Q: What does r2SCAN give for orthorhombic GaIr [Pnma, orthorhombic]?
A: The cell volume per atom is 15.1 Å3/atom.
Measurements on GaIr (Pm-3m) find a volume of 13.55 Å³/atom (diffraction).